Simulation summary

| Formula | Symmetry | Method | Remark | Result | measured |
|---|---|---|---|---|---|
| YVCo3 | #129 | DFT-r2SCAN | - | largest atomic moment 1.81 μB; magnetisation 0.71 T; size of the spin polarisation at Fermi level 13 %; lead of parallel spins over the best other order 5 meV per magnetic atom | - |
| BaMnF4 | Cmc21 | r2SCAN+U | - | largest atomic moment 4.20 μB; magnetisation 0.00 T; lead of parallel spins over the best other order -15 meV per magnetic atom | ordered moment 4.8 μB (for Mn, neutron diffraction) |
| SrCo3O6 | C2/m | DFT-r2SCAN | the magnetic order is undecided | largest atomic moment 0.25 μB; magnetisation 0.10 T; size of the spin polarisation at Fermi level 100 %; lead of parallel spins over the best other order -1 meV per magnetic atom | - |
| BaY2O2 | #139 | DFT-r2SCAN | the magnetic order is undecided | largest atomic moment 0.08 μB; magnetisation 0.01 T; size of the spin polarisation at Fermi level 24 % | - |
| YU2Ni9 | #166 | DFT-r2SCAN | - | largest atomic moment 1.72 μB; magnetisation 0.00 T; size of the spin polarisation at Fermi level 0.00 %; lead of parallel spins over the best other order -8 meV per magnetic atom | - |
| Li7Mn20O40 | #8 | r2SCAN+U | the magnetic order is undecided | largest atomic moment 3.86 μB; magnetisation 0.99 T; lead of parallel spins over the best other order -2 meV per magnetic atom | - |
| TiMn3RuP4 | P21/m | r2SCAN+rVV10 | - | largest atomic moment 3.30 μB; magnetisation 0.00 T; size of the spin polarisation at Fermi level 0.00 %; lead of parallel spins over the best other order -61 meV per magnetic atom | - |
| zinc-blende MnAs | - | DFT-r2SCAN | - | largest atomic moment 3.93 μB; magnetisation 1.00 T; size of the spin polarisation at Fermi level 100 %; lead of parallel spins over the best other order 65 meV per magnetic atom | MnAs (P63/mmc): ordered moment 2.7 μB (powder, for Mn, 293 K, form factor extrapolated to H = 0, neutron diffraction), saturation magnetisation 1.09 T (extrapolated to 0 K) |
| AcMgPb | #139 | DFT-r2SCAN | the magnetic order is undecided | largest atomic moment 0.05 μB; magnetisation 0.02 T; size of the spin polarisation at Fermi level 30 % | - |
| LiO2 | Pbca | r2SCAN+rVV10 | the magnetic order is undecided | largest atomic moment 0.32 μB; magnetisation 0.42 T; size of the spin polarisation at Fermi level 100 %; lead of parallel spins over the best other order 0.0 meV per magnetic atom | - |
| hexagonal MnScO3 | - | DFT-r2SCAN | - | largest atomic moment 3.13 μB; magnetisation 0.29 T | ordered moment 4 μB (hexagonal, for Mn, 4.2 K, approximate) |
| MnPdGe2 | #26 | DFT-r2SCAN | - | largest atomic moment 3.22 μB; magnetisation 0.00 T; size of the spin polarisation at Fermi level 0.00 %; lead of parallel spins over the best other order -17 meV per magnetic atom | - |
| Sc2Mn5 | #1 | DFT-r2SCAN | - | largest atomic moment 4.18 μB; magnetisation 0.00 T; size of the spin polarisation at Fermi level 0.00 %; lead of parallel spins over the best other order -230 meV per magnetic atom | - |
| SrSc2IrO6 | #14 | DFT-r2SCAN | - | largest atomic moment 0.35 μB; magnetisation 0.00 T; lead of parallel spins over the best other order -32 meV per magnetic atom | - |
| ScTi3Co3Pd9 | #164 | DFT-r2SCAN | the magnetic order is undecided | largest atomic moment 1.67 μB; magnetisation 0.18 T; size of the spin polarisation at Fermi level 48 %; lead of parallel spins over the best other order 0.0 meV per magnetic atom | - |
| Sr4Ta3VO12 | #148 | DFT-r2SCAN | - | largest atomic moment 1.92 μB; magnetisation 0.09 T; size of the spin polarisation at Fermi level 92 %; lead of parallel spins over the best other order 41 meV per magnetic atom | - |
| ZnAlCrO4 | #74 | r2SCAN+U | - | largest atomic moment 2.43 μB; magnetisation 0.00 T; lead of parallel spins over the best other order -14 meV per magnetic atom | - |
| TiMnAs | Pnma | DFT-r2SCAN | - | largest atomic moment 2.83 μB; magnetisation 0.55 T; size of the spin polarisation at Fermi level 49 %; lead of parallel spins over the best other order 59 meV per magnetic atom | - |
| GdAu | Cmcm | DFT-r2SCAN | - | largest atomic moment 7.14 μB; magnetisation 0.00 T; size of the spin polarisation at Fermi level 0.00 %; lead of parallel spins over the best other order -19 meV per magnetic atom | - |
| CuGeO3 | #148 | r2SCAN+U | - | largest atomic moment 0.70 μB; magnetisation 0.00 T; lead of parallel spins over the best other order -32 meV per magnetic atom | - |
| CsCo3O6 | Cmcm | DFT-r2SCAN | - | largest atomic moment 0.89 μB; magnetisation 0.00 T; lead of parallel spins over the best other order -31 meV per magnetic atom | - |
| W4CrFePtCu | Pma2 | DFT-r2SCAN | - | largest atomic moment 3.24 μB; magnetisation 0.11 T; size of the spin polarisation at Fermi level 6 % | - |
| CuRu2OI6 | #12 | r2SCAN+rVV10 | the magnetic order is undecided | largest atomic moment 0.60 μB; magnetisation 0.03 T; size of the spin polarisation at Fermi level 48 % | - |
| MnPd6Zn5 | #65 | DFT-r2SCAN | - | largest atomic moment 4.13 μB; magnetisation 0.00 T; size of the spin polarisation at Fermi level 0.00 %; lead of parallel spins over the best other order -35 meV per magnetic atom | - |